DFT results

As measured, Li2GeO3 (Cmc21) has a volume of 10.66 Å³/atom (diffraction). At the r2SCAN level, lithium metagermanate (Li2GeO3) (space group Cmc21) shows an average volume per atom of 10.6 Å³/atom.
According to r2SCAN, the zinc nickel iron oxide ZnNi3Fe2O8 (space group Imm2) has an average volume per atom of 10.1 Å³/atom.
At the r²SCAN+rVV10 level, Al2SnO(BO3)2 (space group R-3) shows an average volume per atom of 13.8 Å³/atom.
According to PBE, the aluminum hafnium tantalum oxide AlHfTaO6 (space group P42nm) has an average volume per atom of 11.3 Å³/atom.
According to r2SCAN, the strontium zinc germanide SrZn2Ge2 (space group I4/mmm) has an average volume per atom of 20.3 Å³/atom.
Experimentally, ZrIrSn (P-62m) has a volume of 18.88 Å³/atom (diffraction). At the r²SCAN+rVV10 level, intermetallic ZrIrSn (space group P-62m) shows an average volume per atom of 19.1 Å³/atom.
According to r2SCAN, Li4Ca2O(BO3)2 (space group C2/m) has an average volume per atom of 10.7 Å³/atom.
As measured, SnO2 (P42/mnm) at ambient pressure has a volume of 11.92 Å³/atom (diffraction). According to PET-MAD-S 1.6 (machine-learned potential), rutile tin dioxide (pressure: 12 GPa) has an average volume per atom of 11.5 Å³/atom.
At the r2SCAN level, GaSi2P (space group Pmn21) shows an average volume per atom of 20.2 Å³/atom.
Experiment gives unstrained RuO2 (P42/mnm) a volume of 10.46 Å³/atom (diffraction). At the PBE level, ruthenium dioxide (RuO2) (space group P42/mnm) (under uniaxial strain of +2.25% in the [110] direction) shows an average volume per atom of 10.9 Å³/atom.
In experiments on CaMg2Bi2 (P-3m1), the volume is 29.76 Å³/atom (diffraction). According to PET-OMAD-S (machine-learned potential), intermetallic CaMg2Bi2 (space group P-3m1) has an average volume per atom of 29.4 Å³/atom.
At the r²SCAN+U level, NiZrCl6 (space group R-3) shows an average volume per atom of 23.2 Å³/atom.